Ge(SO4)2·2H2O [P21/c, monoclinic]
functional: r2SCAN+rVV10 shifted to the HSE06 gap
direct absorption onset at α = 1 μm⁻¹: 6.94 eV
theoretical onset–gap separation (E_onset − E_gap): 0.49 eV
direct absorption onset at α = 10 μm⁻¹: 7.32 eV
coefficient of direct absorption for 589 nm light: 0.00 per μm
ideal solar cell efficiency for a 0.5 μm thick absorber with direct absorption only: 0.0 %

LaSe2 [Immm, orthorhombic]
functional: r2SCAN+rVV10
volume: 29.2 Å³ per atom

Co2VGa [Fm-3m]
functional: r2SCAN
E_form: -0.32 eV per atom
lab value: formation enthalpy = -113.6 kJ/mol (powder, 298 K, high-temperature direct synthesis calorimetry)

Ag3Pt [C2/m, monoclinic]
functional: r2SCAN
lowest optical-branch frequency at the BZ center (negative for an imaginary mode): 75.15 cm-1

AlHo2(001) [Pnma, orthorhombic], terminated by Ho over Al
functional: r2SCAN
surface energy per unit area: 1.31 J/m2

GaLa5Se8 [I-4, tetragonal]
functional: HSE06
theoretical direct gap E_g^dir: 2.14 eV
theoretical band gap with SOC: 1.67 eV

Nb2Rh3Ta [P4/mmm, tetragonal]
functional: r2SCAN
DOS(E_F) (with SOC): 0.76 per eV per atom
binding energy per atom relative to free atoms (SOC included): 6.47 eV per atom

BaEu2O5Zn [Pnma, orthorhombic]
functional: r2SCAN
density-of-states mass of conduction electrons: 8.2 m_0
conduction-band effective DOS at 300 K: 5.8e+20 per cm³
CB1–CB2 separation within the CBM spin channel: 0.00 eV
energy separation to the opposite-spin conduction band minimum: 3.25 eV
effective mass (holes): 2.7 m_0
DOS effective mass m*_DOS (holes): 4.6 m_0

Ag3Au12Sb [P4/mmm, tetragonal]
functional: r2SCAN
DOS(E_F): 0.26 per eV per atom

spinel CoCr2O4 [Fd-3m]
functional: r2SCAN+U
η_Q(O): 0.00
magnitude of the O quadrupole coupling constant: 0.913 MHz
highest nuclear quadrupole resonance frequency of oxygen: 0.274 MHz

film of hexagonal NiSb (0001) on W (111) [Im-3m]
functional: r2SCAN+rVV10
shortest nearest-neighbour distance across the interface: 2.37 Å
contact potential difference Φ(NiSb) − Φ(W): 0.23 eV

B6MoZr2 [P6/mmm, hexagonal], neutral Zr vacancy defect, 27 atoms per supercell, pure elements as reference
functional: r2SCAN
defect formation enthalpy ΔH_f: 3.58 eV